Computed values

We ran r2SCAN+rVV10 on orthorhombic chromium monoboride and found that its calculated band gap is 0.00 eV. Measurements on it find a band gap of 0 eV (orthorhombic, Bf type, metallic, no gap).

When orthorhombic Ga2K3As2 (space group Immm) is calculated with r2SCAN+rVV10, the interband ε2 (0.5 eV) is 0.00, the interband ε2 (0.75 eV) is 0.01, the interband ε2 (1 eV) is 0.34, the interband ε2 (1.25 eV) is 1.8, the interband ε2 (1.5 eV) is 4.3 and the interband ε2 (2 eV) is 4.0.

We ran r2SCAN meta-GGA on rhombohedral AlInMgO4 (space group R3m) (+3% uniaxial strain along [0001]) and found that its lattice constant a is 3.253 Å, its lattice constant c is 25.86 Å, its density is 4.838 g/cm³, its mean distance to the nearest neighbour is 1.957 Å, its shortest distance from Al to its first shell of neighbours is 1.878 Å and its longest distance from Al to its first shell of neighbours is 1.892 Å.

We ran r2SCAN+rVV10 on AcNb6Cl18 (space group R-3) and found that its electron effective mass is 39.00 electron masses.

When Cu2CoBr4 (space group I-42m) is calculated with r2SCAN+U+rVV10, the bulk modulus is 29 GPa.

When cubic SrF2 (space group Fm-3m) is calculated with r2SCAN meta-GGA, the gap slope with pressure is 73.6 meV/GPa, the calculated gap slope with log volume is -5.47 eV, the calculated least direct gap slope with log volume is -5.36 eV and the hydrostatic bulk modulus is 74.4 GPa. Experiment gives it a bulk modulus of 69.9 GPa (300 K, from single-crystal elastic constants).

When Li3ScTi2S6 (space group P-1) is calculated with r2SCAN meta-GGA, the energy above hull is 21 meV/atom, the cohesive energy is 4.73 eV/atom and the density is 2.91 g/cm³.

We ran MACE-MPA-0 (machine-learned potential) on GaBiTeSe (space group Cm) and found that its transverse speed of sound in a polycrystal is 1.415 km/s and its elastic Debye temperature is 151.5 K.

When Cs2CdSnTe4 (space group C2/c) is calculated with HSE06 hybrid DFT, the formation energy is -0.79 eV per atom.

When Ag2AsPSe4 (space group P1) is calculated with r2SCAN meta-GGA (remark: signs depend on the cell's orientation), the second-harmonic coefficient (d22) is 48.9 pm/V, the second-harmonic coefficient (d14) is 37.1 pm/V, the second-harmonic coefficient (d11) is 35.5 pm/V, the second-harmonic coefficient (d31) is -28.9 pm/V, the second-harmonic coefficient (d33) is 23.6 pm/V and the second-harmonic coefficient (d13) is 22.3 pm/V.

When M'-type gadolinium tantalate (at 600 K) is calculated with r2SCAN meta-GGA, the lattice thermal conductivity (a) is 4.0 W/(m K), the lattice thermal conductivity (b) is 2.8 W/(m K) and the lattice thermal conductivity (c) is 4.0 W/(m K).

When triclinic C2H9ClFeN3O3S (space group P-1) is calculated with r2SCAN+rVV10, the distance to the next valence band is 0.20 eV.

When neutral antisite S on the Cu sublattice in orthorhombic CuCsS (space group Cmcm) (36-atom cell, from the pure elements) is calculated with DFT (PBEsol) (remark: doubtful), the formation energy is 0.49 eV.

We ran r2SCAN+rVV10 with HSE06 band edges on a substitutional P impurity at the Se site in monoclinic GaCsSe3 (space group P21/c) (site 4e at 0.05 0.68 0.86) and found that its zero phonon line (electron capture at charge 0) is 1.89 eV, its relaxation energy (electron capture at charge 0) is 1.18 eV, its mean phonon energy (electron capture at charge 0) is 14 meV, its lower bound on the Huang Rhys factor (electron capture at charge 0) is 82.3, its classical barrier to nonradiative capture (electron capture at charge 0) is 0.11 eV and its emission peak if radiative (electron capture at charge 0) is 0.71 eV.

We ran r2SCAN meta-GGA on Ca8PdZn2 (space group C2/m) and found that its electrons per atom (filled shells, Pd 4d) is 9.7, its band centre from the Fermi level (filled shells, Pd 4d) is -2.84 eV, its electrons per atom (filled shells, Zn 3d) is 10 and its band centre from the Fermi level (filled shells, Zn 3d) is -7.04 eV.

When orthorhombic PtMo3Ta4 (space group Pmmm) is calculated with r2SCAN meta-GGA, the reflectance (450 nm) is 54 %, the reflectance (550 nm) is 64 %, the reflectance (633 nm) is 64 % and the reflectance (650 nm) is 64 %.

When ZnC2S2O6F6 (space group R-3) is calculated with r2SCAN+rVV10, the bulk over shear modulus is 1.47, the longitudinal sound speed is 3.67 km/s, the transverse sound speed is 2.19 km/s, the mean sound speed is 2.43 km/s, the Debye temperature is 313 K and the minimum lattice thermal conductivity is 0.84 W/(m K).

We ran r2SCAN meta-GGA on tetragonal CuWTi (space group P4/nmm) and found that its resistivity from phonons at 300 K (in the basal plane) is 11.78 μΩ cm, its resistivity from phonons at 300 K (along c) is 23.97 μΩ cm, its electron-phonon coupling constant λ is 0.270 and its electrons' mean free path at 300 K is 9.454 nm.

We ran r2SCAN meta-GGA on tetragonal GaMgN (space group P4/nmm) (at 300 K) (remark: metallic, and in good metals electrons carry most of the heat; the lattice part leaves out scattering by electrons, so may be too high) and found that its lattice thermal conductivity is 9.5 W/(m K), its isotopically pure lattice thermal conductivity is 9.7 W/(m K), its lattice thermal conductivity in 100 nm grains is 6.9 W/(m K), its lattice thermal diffusivity is 3.5 mm²/s, its isochoric heat capacity is 2.70 MJ/(m³ K) and its heat capacity weighted anharmonic linewidth percent of frequency is 1.8.

When cubic Rh4CaAs12 (space group Im-3) is calculated with r2SCAN meta-GGA, the permittivity at 633 nm (ε1) is 24 and the permittivity at 633 nm (ε2) is 13.

When RbNaCoO3 (space group C2/c) is calculated with r2SCAN+U, the hole mass (along c) is 4.4 m_e, the hole mass (along b) is 17 m_e and the hole mass (normal to the bc plane) is 30 m_e.

We ran r2SCAN meta-GGA on monoclinic SnPt8Rh2 (space group C2/m) and found that its states at the Fermi level per eV per atom of its element (Rh 4d) is 1.68, its states at the Fermi level per eV per atom of its element (Pt 5d) is 0.93, its states at the Fermi level per eV per atom of its element (Sn 5s) is 0.071 and its states at the Fermi level per eV per atom of its element (Sn 5p) is 0.13.

When orthorhombic Pt2RuMg8 (space group Immm) is calculated with r2SCAN meta-GGA, the width of hyperbolic range is 0.00 eV and the mean interband ε2 from 800 to 2500 nm is 28.

We ran HSE06 hybrid DFT on Ta2O5 (space group C2/m) (remark: doubtful: a label or description may not fit the structure that was computed) and found that its calculated smallest direct gap is 4.356 eV. In experiments on Ta2O5 (Amm2), the band gap is 4.0 eV (powder, diffuse reflectance).